With r2SCAN+rVV10, we obtain for ilmenite-type TiSnO3 in R-3 a computed energy gap of 1.23 eV. As measured, it has a band gap of 1.82 eV (powder, diffuse reflectance).
With hybrid DFT (HSE06), we obtain for cubic ScBiBa2O6 in Fm-3m, cubic a computed energy gap of 3.55 eV.
With DFT-PBEsol, we obtain for layered RhLiO2 in R-3m, rhombohedral (uniaxial ε_[11-20] = +1.6%, ε_⊥ = 0) a strain-induced change in total energy of 1.825 meV atom⁻¹ and a σ (uniaxial, tension positive) of 4.158 GPa.
With r2SCAN+U, we obtain for MnVO3 in Pna21 a maximum on-site magnetic moment of 4.14 μ_B, a saturation magnetization of 0.00 T and an energy of the lowest non-ferromagnetic order relative to the ferromagnetic state of -9.9 meV per magnetic atom.
Calculations on monoclinic AuAgK2Br6 in P21/c, monoclinic with r2SCAN+rVV10 yield a crystallographic density D_x of 4.65 g/cc, a decomposition energy ΔE_d (compound minus competing phases) of 4 meV atom⁻¹ and an energy of cohesion of 2.75 eV atom⁻¹.
Calculations on spinel Sn3N4 in Fd-3m, cubic with TPSS yield a cell volume per atom of 13.5 Å³ per atom.
Calculations on Ga3AsP2 in P3m1 with DFT (r2SCAN) yield a formation enthalpy of -0.49 eV atom⁻¹.
With DFT (r2SCAN), we obtain for tetragonal HgCs2O2 in I4/mmm, tetragonal a formation enthalpy of -1.16 eV atom⁻¹.
With r2SCAN+rVV10, we obtain for triclinic Al3Na7O8 in P-1, triclinic a cell volume per atom of 12.6 Å³ per atom. Experimentally, it has a volume of 12.83 Å³/atom (diffraction).
Calculations on tetragonal LaOBr in P4/nmm, tetragonal with optB86b-vdW yield a formation enthalpy of -3.14 eV atom⁻¹.
With DFT (r2SCAN), we obtain for Fe2Si in P-3m1 a crystallographic density D_x of 7.30 g/cc. In the lab, Fe2Si (phase not stated) shows a density of 7 g/cm³.
Calculations on BaAl2O4 in P6322 with DFT (r2SCAN) yield a crystallographic density D_x of 4.06 g/cc, a decomposition energy ΔE_d (compound minus competing phases) of -20 meV atom⁻¹ and an energy of cohesion of 6.26 eV atom⁻¹. When BaAl2O4 (P63) is measured, the density is 3.99 g/cm³.
Calculations on monoclinic TeIBr in P21/m, monoclinic (element: I) with r2SCAN+D4 with spin-orbit coupling yield an electric field gradient V_zz at the I site of 106.21 10²¹ V/m², an EFG asymmetry parameter η at I of 0.02, a C_Q(¹²⁷I) of 1766.9 MHz and a highest ¹²⁷I NQR frequency of 530.0 MHz.
With DFT-PBEsol, we obtain for a sheet of NiBrI (with the lattice vectors of NiClI) a computed energy gap of 0.00 eV.
Calculations on hexagonal BiHgCs in P63/mmc, hexagonal with hybrid DFT (HSE06) yield a computed energy gap of 0.00 eV.
Calculations on kotulskite (PdTe) (at 3 GPa) with DFT-PBEsol yield a lowest optical-branch frequency at the BZ center (negative for an imaginary mode) of 84.03 cm⁻¹, a phonon contribution to the basal-plane electrical resistivity at 300 K of 24.07 μΩ-cm, a 300 K lattice-scattering resistivity along c of 15.76 μΩ-cm and an electron MFP at 300 K of 5.847 nm. Experimentally, PdTe (NiAs-type hexagonal, P63/mmc) at ambient pressure has a resistivity of 61.7 μΩ cm (single crystal, 300 K, four-probe resistivity).
Calculations on tetragonal BiGaPt2Zr2 in P-4m2, tetragonal with DFT (r2SCAN) yield a computed energy gap of 0.79 eV.
Calculations on trigonal MoNbBr6 in P-31m, trigonal with r2SCAN+U+rVV10 yield a formation enthalpy of -0.91 eV atom⁻¹.
Calculations on cubic LiNa3 in Pm-3n, cubic with DFT (r2SCAN) yield a crystallographic density D_x of 0.94 g/cc, a decomposition energy ΔE_d (compound minus competing phases) of 47 meV atom⁻¹, an energy of cohesion of 1.15 eV atom⁻¹ and a DOS at the Fermi level of 0.47 per eV per atom.
With r2SCAN+U+rVV10, we obtain for ilmenite-type MnNaCl3 a conduction-band density of states effective mass of 14.43 m_e, a minimum CB to CB+1 separation ΔE_min around the CBM of 0.00 eV, an electron effective mass in the lightest direction of 5.25 m_e, an energy of the next band above the CBM at the same k-point, relative to the CBM of 0.10 eV, a hole density-of-states effective mass of 9.57 m_e and a minimum VB1–VB2 splitting over states near the VBM of 0.00 eV.
Calculations on ScIn2GaO6 in R3 (+2% uniaxial strain along [1-100], other dimensions held) with DFT (LDA) (remark: doubtful) yield a direction-averaged hole mass m_h (harmonic mean) of 1.957 m_e.
Calculations on KIr2B in P4/mmm with DFT (r2SCAN) yield a cell volume per atom of 22.4 Å³ per atom.
With DFT (r2SCAN), we obtain for orthorhombic HgAgSI in I212121, orthorhombic a total magnetic moment per atom of 0.00 Bohr magnetons per atom.
With DD-r2SCANH with spin-orbit coupling, we obtain for orthorhombic ZnICl in I212121, orthorhombic an excess of the smallest direct bandgap over the fundamental bandgap at the DD-r2SCANH level of 0.00 eV.
Calculations on monoclinic N2O4Cl2 in P21/c, monoclinic with r2SCAN+D4 yield a total magnetic moment per atom of 0.00 Bohr magnetons per atom.
Calculations on trigonal Al3RhCo2 in P-3m1, trigonal with DFT-PBE yield an E_mix (ref. CoAl and RhAl, both Pm-3m) of 22.50 meV atom⁻¹.
Calculations on rhombohedral Na5GeP3O12 in R32, rhombohedral with DFT (r2SCAN) yield a formation enthalpy of -2.33 eV atom⁻¹.
With DFT-PBEsol, we obtain for rhombohedral Sr2Li17 in R-3m, rhombohedral a total magnetic moment per atom of 0.00 Bohr magnetons per atom.
Calculations on NbMo3 in Cmmm with PET-MAD-S 1.6 (machine-learned potential) yield a formation enthalpy of -0.03 eV atom⁻¹.
Calculations on monoclinic In3Se2S in Cm, monoclinic with PBE+D3(BJ) yield an average layer spacing d_avg of 8.241 Å.
Calculations on cubic CdF2 with DFT-PBE yield a crystallographic density D_x of 6.07 g/cc, a decomposition energy ΔE_d (compound minus competing phases) of -1133 meV atom⁻¹ and an energy of cohesion of 3.20 eV atom⁻¹. Experiment gives CdF2 (Fm-3m) a density of 6.33 g/cm³ (298 K) and a cohesive energy of 229.8 kcal/mol.
Calculations on orthorhombic VInBr3 in Cmcm, orthorhombic with r2SCAN+rVV10 yield a crystallographic density D_x of 4.72 g/cc and an energy of cohesion of 3.44 eV atom⁻¹.